First-principles data

Compound & Space group & System & Functional & Remark & Formation energy [eV per atom] & observed \\
\hline
tetragonal InAuPt2 & I4/mmm, #139 & - & DFT (LDA) & doubtful: it includes the strain energy of another functional's geometry & -0.29 & - \\
Ni3Pt & P63/mmc & - & DFT (r2SCAN) & - & -0.06 & - \\
B2 ruthenium monoaluminide & Pm-3m, #221 & - & optB86b-vdW & - & -0.63 & formation enthalpy -124 kJ/mol, or -0.643 eV per atom (by direct synthesis calorimetry) \\
trigonal BiNiBaO6 & P312, #149 & - & hybrid DFT (HSE06) & - & -1.01 & - \\
Y6Bi3TeSe2 & C2/m & - & r2SCAN+rVV10 & - & -1.49 & - \\
rhombohedral AgCs5As2 & R-3m, #166 & - & hybrid DFT (HSE06) & - & -0.35 & - \\
YScHf2As4 & P2/m & - & DFT (r2SCAN) & - & -1.41 & - \\
hexagonal Hg4Na6Rb & P-6m2, #187 & - & DFT (r2SCAN) & - & -0.19 & - \\
cubic TaK3S4 & P-43m, #215 & - & DFT (r2SCAN) & - & -1.40 & - \\
BaIrP & P213 & - & DFT (r2SCAN) & - & -1.09 & - \\
cubic Pd2ZrMg & Fm-3m, #225 & - & BEEF-vdW & - & -0.67 & - \\
orthorhombic Sr2AsO4Br & Pbcm, #57 & - & DFT (r2SCAN) & - & -2.54 & - \\
tetragonal MnNi2Ge & P4/mmm, #123 & - & DFT (r2SCAN) & - & -0.26 & - \\
rhombohedral Zn16AgMg2 & R3m, #160 & - & DFT (r2SCAN) & - & -0.03 & - \\
Zr7Sn & Fm-3m & - & DFT (r2SCAN) & - & -0.15 & - \\
SnSe & P41212 & - & r2SCAN+rVV10 & - & -0.47 & SnSe (Pnma): formation enthalpy -91 kJ/mol, or -0.472 eV/atom \\
monoclinic lithium triniobate & P21/c, #14 & - & DFT (LDA) & - & -2.95 & - \\
FeNiSi & F-43m & - & DFT (r2SCAN) & - & -0.17 & - \\
Y4SnGeC & Cmcm & - & DFT (r2SCAN) & - & -0.81 & - \\
triclinic WTi5 & P-1, #2 & - & optB88-vdW & doubtful: it includes the strain energy of another functional's geometry & 0.01 & - \\
monoclinic Cu2BiTe3 & Cc, #9 & - & r2SCAN+rVV10 & - & -0.05 & - \\
cubic PuNiBa2O6 & Fm-3m, #225 & - & r2SCAN+U & - & -2.70 & - \\
monoclinic PaNi2Tl3O6 & C2/m, #12 & - & r2SCAN+U & - & -1.70 & - \\
tetragonal ordered Ta2W0.5Mo2.5 & P4/mmm, #123 & - & DFT (r2SCAN) & - & -0.18 & - \\
orthorhombic NiCo2Fe4Mn3 & Pmmm, #47 & - & DFT-PBEsol & doubtful & 0.01 & - \\
triclinic WCrMo8 & P-1, #2 & - & r2SCAN-L & doubtful: it includes the strain energy of another functional's geometry & 0.04 & - \\
cubic ZrYF6 & Fm-3m, #225 & - & DFT (LDA) & - & -3.89 & - \\
Ni0.7Mg0.3Au2F8 & P21/c, #14 & random mixed crystal & r2SCAN+U & - & -1.64 & - \\
tetragonal YB2C2 & P4/mbm, #127 & - & DFT (r2SCAN) & - & -0.54 & - \\
Co0.492Pt0.508 & Fm-3m, #225 & random mixed crystal & DFT (r2SCAN) & - & -0.08 & - \\
rhombohedral Al3Ga4P3Sb4 & R3m, #160 & - & SevenNet-l3i5 (machine-learned potential) & - & -0.24 & - \\
orthorhombic AlCuCoTi & Pmm2, #25 & - & RPA@r2SCAN & doubtful: it includes the strain energy of another functional's geometry & -0.15 & - \\